When monoclinic CaLa3Co2O8 (#8) is calculated with r2SCAN+U, the G is 66.8 GPa, the tensile modulus is 173 GPa, the Poisson coefficient is 0.29, the crystallographic density Dx is 6.31 g/cm^3, the B is 138 GPa and the universal elastic anisotropy index is 0.20.
We ran DFT-r2SCAN on triclinic BaYMnS4 (#2) and found that its G is 20.5 GPa, its tensile modulus is 52.7 GPa, its Poisson coefficient is 0.28, its crystallographic density Dx is 3.98 g/cm^3, its B is 37.7 GPa and its universal elastic anisotropy index is 1.5.
We ran DFT-r2SCAN on AlN (F-43m) and found that its G is 132 GPa and its tensile modulus is 328 GPa. When AlN (P63mc) is measured, the shear modulus is 137 GPa (ceramic, 298 K). When AlN (hexagonal, P63mc) is measured, the Young's modulus is 310 GPa.
When tetragonal Ba2NbS4 (#139) is calculated with r2SCAN+rVV10, the G is 34.4 GPa, the tensile modulus is 88.3 GPa, the Poisson coefficient is 0.28, the crystallographic density Dx is 4.53 g/cm^3, the B is 67.9 GPa and the universal elastic anisotropy index is 0.56.
We ran r2SCAN+rVV10 on C12H8CdN4O2 (P21/c) and found that its G is 10.5 GPa, its tensile modulus is 26.5 GPa, its Poisson coefficient is 0.26, its crystallographic density Dx is 2.02 g/cm^3, its B is 8.3 GPa and its universal elastic anisotropy index is 13.
We ran DFT-r2SCAN on monoclinic SrHf2F10 (#15) and found that its G is 20.9 GPa, its tensile modulus is 54.0 GPa, its Poisson coefficient is 0.29, its crystallographic density Dx is 5.55 g/cm^3, its B is 42.8 GPa and its universal elastic anisotropy index is 2.7.
We ran DFT-r2SCAN on tetragonal Y2CuIn8 (#123) and found that its G is 23.4 GPa, its tensile modulus is 62.3 GPa, its Poisson coefficient is 0.33, its crystallographic density Dx is 7.40 g/cm^3, its B is 62.3 GPa and its universal elastic anisotropy index is 0.23.
We ran DFT-r2SCAN on cuspidine-type Gd4Ga2O9 and found that its G is 60.7 GPa, its tensile modulus is 155 GPa, its Poisson coefficient is 0.28, its crystallographic density Dx is 6.98 g/cm^3, its B is 117 GPa and its universal elastic anisotropy index is 0.05.
When tetragonal Mn3SiN (#140) is calculated with DFT-r2SCAN, the G is 78 GPa and the tensile modulus is 188 GPa.
When orthorhombic Mg2HgZn2Se5 (#36) is calculated with r2SCAN+rVV10, the G is 20 GPa and the tensile modulus is 53 GPa.
When tetragonal Li2CuPSe4 (#82) is calculated with DFT-r2SCAN, the G is 17 GPa and the tensile modulus is 43 GPa.
We ran DFT-r2SCAN on monoclinic K2Ce(PO4)2 (#14) and found that its G is 36.1 GPa, its tensile modulus is 89.3 GPa, its Poisson coefficient is 0.24, its crystallographic density Dx is 3.82 g/cm^3, its B is 55.3 GPa and its universal elastic anisotropy index is 0.38. When it is measured, the bulk modulus is 52 GPa (monoclinic, high-pressure powder XRD).